Calculated properties

FeGeOSe (Pca21)
functional: r²SCAN+rVV10
Fe-site Vzz: 7.73 ×10²¹ V/m²
EFG asymmetry parameter η at the Fe site: 0.26
Ge-site Vzz: -9.02 ×10²¹ V/m²
EFG asymmetry parameter η at the Ge site: 0.63
Ge NQCC (absolute value): 42.7 MHz
highest nuclear quadrupole resonance frequency of germanium: 6.89 MHz

SrNiP (P-6m2)
functional: HSE06 hybrid DFT
theoretical band gap: 0.00 eV

rock-salt SrO (No. 225), Ba_Sr center
functional: r²SCAN with HSE06 band edges
FWHM at 300 K of the luminescence from electron capture by a centre of charge +1: 0.47 eV

InAlN2 (I-42d), electrons
functional: r²SCAN+SOC
Seebeck coefficient at 900 K and a carrier concentration of 1e+18 cm⁻³: -438 μV/K
Seebeck coefficient at 900 K and a carrier concentration of 1e+19 cm⁻³: -246 μV/K
Seebeck coefficient at 900 K and a carrier concentration of 1e+20 cm⁻³: -93 μV/K

amorphous Hf–Al–O–N (26.8 at.% Hf, 9.9 at.% Al, 52.5 at.% O and 10.7 at.% N)
functional: r²SCAN+rVV10
remark: a learned potential made the glass
cv (harmonic, 500 K): 0.363 J g⁻¹ K⁻¹
cv (harmonic, 600 K): 0.377 J g⁻¹ K⁻¹

La2NiAu2 (No. 12)
functional: r2SCAN meta-GGA
electronic density of states at the Fermi level N(EF): 0.54 per eV per atom

Ca3Sm2PuN6 (No. 12)
functional: r²SCAN shifted to the HSE06 gap
n(0): 2.76
electronic dielectric constant: 7.60
589 nm refractive index: 2.93
long-wavelength birefringence: 0.255
birefringence (λ = 589 nm): 0.340
absorption threshold for vertical transitions at α = 1 μm⁻¹: 1.63 eV

Pd2Cu5Au2 (No. 12)
functional: r2SCAN meta-GGA
absorption cross section per particle volume (C_abs/V) for a small sphere immersed in water, 400 to 700 nm: 22 μm²/μm³
absorption cross section per particle volume (C_abs/V) for a small sphere immersed in water, 700 to 1350 nm: 4.3 μm²/μm³

Pd5GaP (No. 123)
functional: optB88-vdW
mean density of states in a window of roughly ±0.2 eV centred on EF: 0.140 states/eV per atom

Nd3Ir (No. 62)
functional: r2SCAN meta-GGA
volume per atom: 29.9 Å³/atom

cubic La2O3, T/K = 600
functional: r2SCAN meta-GGA
cutoff frequency for 50% of the phonon heat transport: 42 cm⁻¹
cutoff frequency for 90% of the phonon heat transport: 103 cm⁻¹

RbBaPaO4 (No. 107)
functional: r2SCAN meta-GGA
valence-band hole effective mass within the ab plane: 6.7 m0
hole effective mass along the c axis: 2.5 m0

SrPd2Bi2 (No. 11)
functional: r²SCAN+rVV10
ρλ product along the least favorable axis: 35.5 ×10⁻¹⁶ Ω m²

GdPb3 (Pm-3m)
functional: r2SCAN meta-GGA
mean imaginary dielectric constant ε₂ due to interband transitions at wavelengths of 800 to 2500 nm: 47

BaMgSiO4 (No. 173)
functional: r2SCAN meta-GGA
hole effective mass along the c axis: 6.3 m0

L12 Fe3Pt (Pm-3m)
functional: OFR2
spin moment at the Fe site: 2.81 Bohr magnetons
spin moment at the Pt site: 0.40 Bohr magnetons
experimental value: ordered moment = 2.7 μB (ordered fcc, for Fe), ordered moment = 0.5 μB (Cu3Au type, for Pt, 4.2 K, atomically ordered)

Ta2WB2 (P4/mbm)
functional: r2SCAN meta-GGA
unscreened intraband plasma energy: 3.32 eV
minimum unscreened plasma energy over polarizations: 3.07 eV
solar absorptance αs (opaque): 43 %
visible light transmittance of a 10 nm film: 21 %
mean imaginary dielectric constant ε₂ due to interband transitions at wavelengths of 800 to 2500 nm: 42

PtIn6Ga2O8 (No. 225), holes
functional: r²SCAN+SOC
remark: The undoped crystal's own electrons and holes change the coefficient by 10 μV/K or more up to 10¹⁸ per cm³ at 600 K and up to 10¹⁹ at 900 K, and the second set's often at heavier doping and lower temperature too. Those values, of which some even have their sign reversed, hang on the gap, and on giving electrons and holes the same relaxation time. r2SCAN usually makes a gap too narrow. HSE06 gives these bands a gap of 1.47 eV; The holes are so heavy that they may hop rather than move in bands, which the calculation assumes
Seebeck coefficient at 900 K and a carrier concentration of 1e+18 cm⁻³: -381 μV/K
Seebeck coefficient at 900 K and a carrier concentration of 1e+19 cm⁻³: 450 μV/K
Seebeck coefficient at 900 K and a carrier concentration of 1e+20 cm⁻³: 426 μV/K
Seebeck coefficient at 900 K and a carrier concentration of 1e+21 cm⁻³: 225 μV/K

Ba5Sn2Bi5 (No. 12)
functional: r²SCAN+rVV10
Sn-site Vzz: -19.6 ×10²¹ V/m²
EFG asymmetry parameter η at the Sn site: 0.28

Ce5Am3N8 (No. 166)
functional: r2SCAN meta-GGA
NN Ce–N separation: 2.49 Å
NN Am–N separation: 2.55 Å

TiCu2Si (No. 123)
functional: r2SCAN meta-GGA
volumetric mass density: 6.491 g/cm³
⟨dNN⟩: 2.582 Å
lattice constant a: 3.651 Å
cell length c: 3.897 Å
mean Si-site bond distance (CN = 12): 2.640 Å

CaAu3Zn2 (Cmcm)
functional: r2SCAN meta-GGA
L*: 87
CIELAB a*: -3
CIE 1976 b* coordinate: 6
chroma in the CIE L*a*b* colour space: 6

Ba3O2Te (No. 139)
functional: r2SCAN meta-GGA
theoretical minimum direct energy gap: 2.45 eV

NaHg (Pm-3m), at 4 GPa
functional: PET-OMat-S (machine-learned potential)
volume per atom: 22.5 Å³/atom
experimental value: NaHg (Cmcm) at ambient pressure: volume = 25.26 Å³/atom (diffraction)

Zr4AuGeC2 (No. 187)
functional: r2SCAN meta-GGA
heat of formation: -0.84 eV/atom

ordered Sn0.5Ge0.5O (No. 99), biaxial ε∥ = -1.5%, (001) plane
functional: DFT-LDA
lowest ω_opt(Γ) (< 0 if imaginary): 114.2 cm⁻¹

LuCoC2 (No. 38), [001], [010] shear strain component = +1.5%
functional: r2SCAN meta-GGA
lowest ω_opt(Γ) (< 0 if imaginary): 172.0 cm⁻¹

Hf3CN2 (No. 164)
functional: r2SCAN meta-GGA
shear modulus of elasticity: 187 GPa
E-modulus: 454 GPa
transverse contraction ratio: 0.22
volumetric mass density: 13.4 g/cm³
inverse volume compressibility: 266 GPa
universal elastic anisotropy index: 0.09

Sr2Cu3O5 (No. 65), V_Sr^0 center, Sr-rich chemical potentials
functional: r2SCAN meta-GGA
unrelaxed E_form: 8.48 eV
change in net magnetic moment: 0.0 Bohr magnetons

amorphous GeSiTeSe (atomic ratio Ge:Si:Te:Se = 46:17:10:27)
functional: r²SCAN+rVV10
remark: a learned potential made the glass; this method failed its lab check; its conductivities tend to be low
κ at 300 K in the Allen-Feldman model: 0.210 W/m·K
thermal diffusivity α at 300 K: 0.145 mm²/s

Na5Tm4Si4O16F (No. 82)
functional: r2SCAN meta-GGA
ratio of bulk to shear moduli (K/G): 2.09
compressional wave velocity: 6.03 km s⁻¹
transverse sound velocity: 3.26 km s⁻¹
average elastic wave velocity vm: 3.64 km s⁻¹
ΘD: 478 K
minimal lattice thermal conductivity (k_min): 1.4 W/m·K

Mn3In2Si (No. 65)
functional: HSEsol
mean density of states in a window of roughly ±0.2 eV centred on EF: 0.438 states/eV per atom
spin polarization near EF: -32.53 %